Calculated properties

Formula	Space group	Case	Functional	Result	lab value
wurtzite CdS	P6₃mc, hexagonal	-	PBEsol	arithmetic mean of the Voigt and Reuss shear moduli 17.32 GPa; E_VRH 47.52 GPa; elastic stiffness c11 86.03 GPa; elastic stiffness c12 52.71 GPa; elastic stiffness c13 45.37 GPa; elastic stiffness c33 95.80 GPa	shear modulus 15 GPa (hexagonal, 293 K, polycrystal average from single-crystal data), Young's modulus 45 GPa, C11 84.32 GPa (quoted from Bolef et al.), C12 52.08 GPa (B4 (α-ZnS type), 300 K), C13 46.4 GPa (hexagonal (6mm), single crystal), C33 95.2 GPa (greenockite, single crystal)
L21 InPd₂Ti(110) surface	-	9.0 Å thick film	r2SCAN	WF 4.24 eV	-
Cs₃F₉RbTl₂	P-3m1, trigonal	-	r2SCAN	unscreened Drude ħω_p 1.63 eV; smallest principal value of unscreened ħω_p 0.12 eV; energy of the lowest-lying plasmon 1.15 eV; interband absorption edge 4.73 eV; width of the transparency window above the plasmon 3.57 eV; percentage of solar radiation absorbed by an opaque slab 85 %	-
Ag₃In₂Zn	C2/c, monoclinic	-	r2SCAN	shear modulus 24.1 GPa; Young's modulus of elasticity 65.3 GPa; Poisson coefficient 0.36; theoretical density 9.00 g cm⁻³; B 75.8 GPa; universal elastic anisotropy index 0.75	-
zinc-blende GaAs	F-43m	-	B3LYP	formation enthalpy -0.46 eV/atom	formation enthalpy -74 kJ/mol (zincblende)
Ag₂EuSe₄Sn	I222, orthorhombic	-	r2SCAN+rVV10	EFG Vzz (Sn) 1.30 ×10²¹ V/m²; η of the EFG at Sn 0.45; EFG Vzz (Se) 25.6 ×10²¹ V/m²; η of the EFG at Se 0.62	-
wurtzite AlN	P63mc	Ge on Al's site next to Si on Al's site	HSE06	total spin moment for q = +2 0 μB; total spin moment for q = 0 0 μB; total spin moment for q = -2 0 μB	-
C₆H₁₄P₄O₄Te₂	P-1, triclinic	-	LDA	electron band mass 0.90 m_e	-
Ca₂HNaO₉Si₃	P-1, triclinic	electrons	HSE06 + spin-orbit coupling	thermopower S with 1e+18 carriers/cm³ at 600 K -487 μV/K; thermopower S with 1e+19 carriers/cm³ at 600 K -292 μV/K; thermopower S with 1e+20 carriers/cm³ at 600 K -119 μV/K	-
CuLa₃N₃	P4/mmm, tetragonal	-	MACE-MPA-0 (machine-learned potential)	lowest zone-center optical phonon frequency (negative if imaginary) 73.32 1/cm	-
Ba₃IrO₉Sc₂	Immm, orthorhombic	-	r2SCAN, with PBEsol+U's ε∞	ω_max(Γ) with LO–TO splitting 763 1/cm; refractive index for light polarised along the slowest principal axis 2.93	-
Cs₃La₂PuS₆	C2/m, monoclinic	-	r2SCAN+rVV10	E above hull 3 meV atom⁻¹; cohesive energy 4.86 eV/atom; theoretical density 4.87 g cm⁻³; SOC-corrected formation energy -2.106 eV/atom	-
V4GeSiN2	P-6m2	(11-20) surface, 5.9 Å film	LDA	WF 4.51 eV	-
Zr6PtSb2	P-62m	+2.4% biaxial strain in the (11-20) plane	SevenNet-l3i5 (machine-learned potential)	mean atomic volume 22.7 Å³/atom	-
LiS₄ScZr	Imma, orthorhombic	-	r2SCAN	first-neighbor distance r(Li–S) 2.42 Å; first-neighbor distance r(Zr–S) 2.56 Å; first-neighbor distance r(Sc–S) 2.58 Å	-
C₄H₉NO	P2₁/c, monoclinic	-	r2SCAN+rVV10 shifted to the HSE06 gap	refractive index at 589 nm nearly normal to the bc plane 1.54; nb(589 nm) 1.55; index of refraction at 589 nm for light polarized 3° from the c-axis 1.65	-